DFT results

Within r2SCAN meta-GGA, Rh2BeSi (Fm-3m, #225) is found to have a volume of 11.5 Å³/atom. PdRuGe (P63/mmc, #194) was studied in HISS, where its volume equals 13.9 Å³/atom. Within r2SCAN meta-GGA, Nb2IrPt5 (I4/mmm, #139) (uniaxial strain ε = -2% along [100]) is found to have a volume of 15.4 Å³/atom. Within r2SCAN meta-GGA, Y3MgAl8 (P3m1) is found to have a volume of 19.8 Å³/atom. Within DFT (PBEsol), La4Se3S3 (P-1) (2 + 2 superlattice) is found to have a volume of 27.6 Å³/atom. Y3Mg4 (I4/mmm) was studied in r2SCAN meta-GGA, where its volume equals 27.2 Å³/atom. DyCl3 (C2/m, #12) was studied in r2SCAN meta-GGA, where its volume equals 32.0 Å³/atom. Measurements on DyCl3 (Cmcm) find a volume of 23.97 Å³/atom (diffraction). AgSnF6 (P-1, #2) was studied in DFT (PBEsol) (remark: doubtful), where its volume equals 15.4 Å³/atom. Measurements on it find a volume of 14.73 Å³/atom (diffraction). Within DFT (PBEsol), InSnF5 (Immm) (-1.5% biaxial strain in the (001) plane) is found to have a volume of 19.8 Å³/atom. AgSn2Bi3 (P4bm, #100) was studied in r2SCAN+rVV10, where its volume equals 28.7 Å³/atom. La4SbP2Se (P2/m) was studied in MACE-MPA-0 (machine-learned potential), where its volume equals 29.7 Å³/atom. Mg3InN3 (Ima2, #46) was studied in r2SCAN meta-GGA, where its volume equals 13.0 Å³/atom. Within r2SCAN meta-GGA, NbRuMo4 (Cmm2, #35) is found to have a volume of 15.7 Å³/atom. ZrReSi2 (Pbam, #55) was studied in r2SCAN meta-GGA, where its volume equals 15.7 Å³/atom. Rh3Zn2Ga (P-3m1, #164) was studied in r2SCAN meta-GGA, where its volume equals 13.3 Å³/atom. Within r2SCAN meta-GGA, HfNiIrPt (Pmmm, #47) is found to have a volume of 14.8 Å³/atom. anti-K2NiF4-type Ca4Bi2O was studied in r2SCAN+rVV10, where its volume equals 26.1 Å³/atom. In4Al2PSb5 (P3m1, #156) was studied in DFT (PBEsol), where its volume equals 31.2 Å³/atom. Within r2SCAN+rVV10, Rb3Ge2Br7 (P21/c, #14) is found to have a volume of 33.6 Å³/atom. Experimentally, it has a volume of 34.77 Å³/atom (diffraction). Within r2SCAN+rVV10, Y6AlSb2 (P-62m, #189) is found to have a volume of 28.2 Å³/atom. Within r2SCAN meta-GGA, ZnTl2Se4 (P-42m, #111) is found to have a volume of 28.6 Å³/atom. CsCuPTeSe2 (P21/c, #14) was studied in r2SCAN meta-GGA, where its volume equals 31.6 Å³/atom. Within r2SCAN meta-GGA, MgScNb2N4 (P2/m, #10) is found to have a volume of 10.7 Å³/atom. LaZnRhGe2 (I-4m2, #119) was studied in r2SCAN meta-GGA, where its volume equals 18.9 Å³/atom. SrFeRhP2 (I-4m2, #119) was studied in r2SCAN meta-GGA, where its volume equals 18.1 Å³/atom. Within DFT-LDA, ZrPtGa (P63/mmc, #194) (uniaxial strain ε = -0.75% along [11-20]) is found to have a volume of 16.4 Å³/atom. Within r2SCAN meta-GGA, Zr2Cu5Al (Pbam, #55) is found to have a volume of 14.7 Å³/atom. ErY3Ti4Si2O18 (P21, #4) was studied in r2SCAN meta-GGA, where its volume equals 11.8 Å³/atom. Within r2SCAN meta-GGA, Nb4Re (R-3m) is found to have a volume of 17.2 Å³/atom. AlN (F-43m, #216) (under 9 GPa pressure) was studied in SCAN+rVV10, where its volume equals 10.0 Å³/atom. As measured, AlN (P63mc) at ambient pressure has a volume of 10.43 Å³/atom (diffraction). Mg4Zn3O7 (R3m, #160) (-1.5% (11-20) biaxial strain) was studied in CHGNet 0.3.0 (machine-learned potential), where its volume equals 9.7 Å³/atom. Ba2AuI3 (P21/m) was studied in r2SCAN+rVV10, where its volume equals 38.6 Å³/atom.